DFT results

formula  space group  system  measured  method  remark  result
Cs3RbW2S8  P-3m1  -  -  r2SCAN+rVV10  -  ΔH_f -1.14 eV/atom
orthorhombic CaBiGaB2O7  Cmm2  holes in the valence band  -  r2SCAN+SOC  -  Seebeck coefficient (1e+18 cm⁻³ doping, 900 K) 798 μV/K; Seebeck coefficient (1e+19 cm⁻³ doping, 900 K) 600 μV/K; Seebeck coefficient (1e+20 cm⁻³ doping, 900 K) 402 μV/K; Seebeck coefficient (1e+21 cm⁻³ doping, 900 K) 207 μV/K
orthorhombic CaIrPt  Imma  -  -  r²SCAN  -  elastic stiffness constant C44 99.8 GPa; elastic stiffness constant C55 96.2 GPa; elastic stiffness constant C66 64.0 GPa
monoclinic Sc2Rh2Ga3Ge  Cm  -  -  r²SCAN  -  shear modulus μ 49.2 GPa; E-modulus 131 GPa; negative ratio of transverse to axial strain 0.33; mass per unit volume 7.29 g/cm³; bulk modulus (K) 128 GPa; universal anisotropy index A^U 1.1
rhombohedral La6SeBr8  R-3  -  -  r2SCAN+rVV10  -  Im ε_inter at ħω = 0.5 eV 12; Im ε_inter at ħω = 0.75 eV 4.5; Im ε_inter at ħω = 1 eV 3.8; Im ε_inter at ħω = 1.25 eV 5.8; Im ε_inter at ħω = 1.5 eV 7.4; Im ε_inter at ħω = 2 eV 11
TiNbB4  Immm  -  -  r²SCAN  -  titanium electric field gradient (V_zz) 2.31 ×10²¹ V/m²; EFG asymmetry (Ti) 0.18; Ti quadrupolar coupling constant C_Q (absolute value) 13.8 MHz; highest Ti NQR frequency 2.95 MHz; niobium electric field gradient (V_zz) 3.74 ×10²¹ V/m²; EFG asymmetry (Nb) 0.25
tetragonal BeZnSi2P4  I-4  -  -  r²SCAN  -  mass-specific isochoric heat capacity at 298 K 0.621 kJ/(kg K)
orthorhombic Na2NpCl5  Cmcm  -  -  r2SCAN+rVV10  -  energy above the convex hull 108 meV atom⁻¹; cohesion energy 3.95 eV/atom; mass per unit volume 3.13 g/cm³; ΔH_f (incl. SOC) -2.203 eV/atom
Y3Ir2PtIn2Sn  Amm2  -  -  r²SCAN  -  ⟨V_Bader⟩(Y) 15.0 Å^3; ⟨V_Bader⟩(Ir) 28.9 Å^3; ⟨V_Bader⟩(Pt) 25.2 Å^3; ⟨V_Bader⟩(In) 20.9 Å^3; ⟨V_Bader⟩(Sn) 21.9 Å^3
orthorhombic Sc3RhC4  Immm  -  Sc3RhC4 (C2/m): volume = 11.55 Å³/atom (diffraction)  r²SCAN  -  average volume per atom 11.6 Å^3/atom
WP  P63/mmc  -  WP (Pnma): volume = 14.39 Å³/atom (diffraction)  r²SCAN  -  average volume per atom 14.5 Å^3/atom
FrCu3SeS  P3m1  -  -  HSE  -  calculated band gap E_g 2.63 eV
ZrNi2RuBe2  Cmmm  -  -  r²SCAN  -  ΔH_f -0.44 eV/atom
K2Tl2MnO6  C2/m  -  -  r²SCAN  -  n(Mn 3d) per atom summed over filled states 4.8; manganese 3d band centre (filled states only, valence band top at zero) -2.91 eV; n(O 2p) per atom summed over filled states 5.0; oxygen 2p band centre (filled states only, valence band top at zero) -2.02 eV
orthorhombic Cd4BeSe2Te3  Imm2  -  -  GGA-PBEsol  -  K_0 49 GPa
monoclinic In2Ga5  C2/m  -  -  r²SCAN  -  N_5s(E_F) of In in states/(eV·In atom) 0.11; N_5p(E_F) of In in states/(eV·In atom) 0.28; N_4s(E_F) of Ga in states/(eV·Ga atom) 0.074; N_4p(E_F) of Ga in states/(eV·Ga atom) 0.25
tetragonal Ti2MnIr2ZnAl2  P-4m2  -  -  r²SCAN  -  Im ε_inter at ħω = 3 eV 23; Im ε_inter at ħω = 5 eV 14
ThSi2  P6/mmm  -  -  r²SCAN  metallic, and in good metals electrons carry most of the heat  bulk/shear modulus ratio 2.24; longitudinal elastic wave velocity (v_l) 4.82 km/s; shear sound velocity 2.55 km/s; average sound speed v_avg 2.85 km/s; Debye characteristic temperature 310 K; glass limit of κ_lat 0.74 W/m·K
trigonal La2YO3  P-3m1  -  -  r²SCAN  -  shear modulus μ 71.6 GPa; E-modulus 182 GPa; negative ratio of transverse to axial strain 0.27; mass per unit volume 7.19 g/cm³; bulk modulus (K) 135 GPa; universal anisotropy index A^U 0.77
tetragonal Mg2FeF6  P4_2/mnm  -  -  r2SCAN+U  -  Weiss constant θ -0.56 K
Heusler LuAu2In  -  -  -  r²SCAN  -  calculated band gap E_g 0.00 eV
cubic Ag12Sb4S13  I-43m  -  -  r²SCAN  -  antimony electric field gradient (V_zz) -24.9 ×10²¹ V/m²; EFG asymmetry (Sb) 0.00; Sb quadrupolar coupling constant C_Q (absolute value) 327 MHz; highest Sb NQR frequency 98.2 MHz
orthorhombic YZn2Al  Amm2  -  -  SOGGA  -  density of electronic states g(E) within roughly 0.2 eV on either side of the Fermi level 0.354 states/eV per atom
Mg2AsN3  Cmc21  As on Mg's site  -  r2SCAN with HSE06 band edges  further charges may be stable  PL FWHM (300 K, electron capture, initial charge +3) 0.68 eV
triclinic Sr2B5O9(OH)·H2O  P1  -  -  r²SCAN  -  bulk/shear modulus ratio 1.63; longitudinal elastic wave velocity (v_l) 6.41 km/s; shear sound velocity 3.73 km/s; average sound speed v_avg 4.13 km/s; Debye characteristic temperature 571 K; glass limit of κ_lat 1.7 W/m·K
monoclinic K2TlAs  P2_1/m  -  -  r2SCAN+rVV10  -  elastic stiffness constant C46 3.9 GPa
hexagonal TiMnGaC  P6_3mc  (10-10) facet, 10.2-Å-thick slab  -  r²SCAN  doubtful: the cell isn't fully relaxed  surface energy per unit area 2.31 J m⁻²
orthorhombic Sn2IF3  Cmcm  -  -  r²SCAN  -  m_h* along a 0.55 m_0; m_h* (∥ c) 0.83 m_0; m_h* along b 1.4 m_0
B2 nickel monoaluminide  Pm-3m  isolated Sn solute atom  -  r²SCAN  it replaces Al  solution enthalpy at the solid solubility limit 0.83 eV; ΔV 7.5 Å³ per solute atom
NaSrSnNbO6  F-43m  -  -  HSEsol  -  calculated band gap E_g 5.14 eV
orthorhombic C11H6Li2N6O  Ima2  -  -  r2SCAN+rVV10  -  n(H 1s) per atom summed over filled states 0.6; hydrogen 1s band centre (filled states only, valence band top at zero) -5.24 eV
MgCdTe2  P3m1  -  -  r²SCAN  -  refractive index for light polarized perpendicular to the c axis 2.454; refractive index for polarisation parallel to the c-axis 2.451